Simulation summary

Q: What does r²SCAN give for MgRuO4 (P2/c)?
A: The mean electron mass is 3.40 m_e.

Q: What does r²SCAN give for Ba₃MgMn₆Cu₂As₆Te₂ (No. 44) (remark: the magnetic order is undecided)?
A: The largest atomic moment is 4.39 μB, the magnetisation is 0.00 T and the lead of parallel spins over the best other order is -270 meV per magnetic atom.

Q: What does r²SCAN give for B₆N (No. 166)?
A: The volume is 7 Å³/atom.

Task: estimate the r²SCAN result for Cu₇ZnSi₂ (No. 139).
Answer: reflectance (450 nm) 52 %, reflectance (550 nm) 81 %, reflectance (633 nm) 85 % and reflectance (650 nm) 85 %

Q: What does r2SCAN+U and HSE06 give for KNiPO4·H2O (Pmn21)?
A: The electronic permittivity is 2.64, the ionic permittivity is 4.41, the refractive index is 1.63, the birefringence is 0.057, the reflectance below the gap is 0.057 and the electronic polarisability is 9.08 Å³ per formula unit.

Task: estimate the r2SCAN with HSE06 band edges result for a vacant Zn site in garnet-type Ca₃Zn₃Te₂O₁₂.
Answer: zero phonon line (electron capture at charge -1) 2.23 eV, relaxation energy (electron capture at charge -1) 1.20 eV, mean phonon energy (electron capture at charge -1) 58 meV, lower bound on the Huang Rhys factor (electron capture at charge -1) 20.8, classical barrier to nonradiative capture (electron capture at charge -1) 0.22 eV and emission peak if radiative (electron capture at charge -1) 1.02 eV

Task: estimate the HSE result for CaBi₆O₄(PO₄)₄ (No. 2).
Answer: electronic permittivity 4.02, refractive index 2.00, birefringence 0.062, reflectance below the gap 0.112 and electronic polarisability 50.2 Å³ per formula unit

Task: estimate the r²SCAN result for CuAu-ordered Ga₀.₅Al₀.₅N (No. 115) (remark: signs depend on the cell's orientation).
Answer: piezoelectric stress coefficient (e15) -0.42 C/m² and piezoelectric stress coefficient (e31) -0.46 C/m²

Task: estimate the r2SCAN shifted to the HSE06 gap result for B-type Dy₂O₃ (remark: 4f levels left out).
Answer: onset of direct absorption at 1 per μm 5.87 eV, computed onset above band gap 0.31 eV, onset of direct absorption at 10 per μm 6.44 eV, direct absorption at 589 nm 0.00 per μm and efficiency of an ideal solar cell 0.5 μm thick by direct absorption 0.0 %

Task: estimate the r²SCAN result for BiVO₄ (No. 60).
Answer: field gradient Vzz (Bi) 11.4 ×10²¹ V/m², field gradient's asymmetry (Bi) 0.82, quadrupole coupling size (Bi) 117 MHz, highest NQR line (Bi) 18.3 MHz, field gradient Vzz (V) -3.65 ×10²¹ V/m² and field gradient's asymmetry (V) 0.57
Experiment gives BiVO4 (C2/c) a field gradient asymmetry of 0.38 (for V, by solid-state ⁵¹V NMR, on a polycrystal).

Task: estimate the r²SCAN result for NpCu₂Ge₂ (No. 139).
Answer: resistivity times mean free path along worst axis 23.0 ×10⁻¹⁶ Ω m²

Q: What does GGA-PBEsol give for a Hg-on-Cd substitution in ordered Mg₀.₂₅Cd₀.₅Zn₀.₂₅O (No. 12) (1 in 8)?
A: The substitution energy is 1.8 eV.

Q: What does DD-RSH-CAM give for wurtzite MgTe?
A: The computed band gap is 3.6 eV.
In experiments on it, the band gap is 3.49 eV (β, wurtzite, direct).

Q: What does HSE give for ordered Rb₀.₅Na₀.₅ZnSb (No. 164)?
A: The computed band gap is 1.4 eV.

Task: estimate the r²SCAN result for Hf₄C₂Bi (No. 166).
Answer: absorption of a small sphere in water (400 to 700 nm) 21 μm²/μm³ and absorption of a small sphere in water (700 to 1350 nm) 4.6 μm²/μm³

Q: What does HSE give for BeGaB (No. 216) (remark: without LO-TO splitting)?
A: The top optical phonon is 460 cm-1.

Task: estimate the HSE result for NaInAs (No. 12).
Answer: computed band gap 0.7 eV

Q: What does r2SCAN+rVV10 give for Mg(NO₃)₂·2H₂O (No. 14)?
A: The elastic constant (C46) is -1.9 GPa.

Q: What does r2SCAN+D3(BJ) give for As4S5 (P21/m)?
A: The volume is 25 Å³/atom.
As measured, it has a volume of 25.16 Å³/atom (diffraction).

Q: What does r²SCAN give for PtRh5 (P-62m)?
A: The volume is 14 Å³/atom.

Task: estimate the r2SCAN + SOC result for SrGa₄S₇ (No. 31).
Answer: r2SCAN gap with the coupling 3.14 eV

Q: What does r2SCAN with HSE06 band edges give for a vacant O site in Sr₂InTaO₆ (No. 14) (site 4e at 0.33 0.23 0.04, in the growth that favours it most) (remark: further charges may be stable)?
A: The formation energy with Fermi level at valence band top (charge +2) is -4.49 eV, the formation energy with Fermi level at valence band top (charge +1) is -1.35 eV and the formation energy with Fermi level at valence band top (charge 0) is 1.88 eV.

Task: estimate the r²SCAN result for HgPu₂O₂ (No. 139).
Answer: interband ε2 (3 eV) 3.0 and interband ε2 (5 eV) 5.5

Task: estimate the LDA result for CeAu₂Cd (No. 225).
Answer: net moment 0.0 μB/atom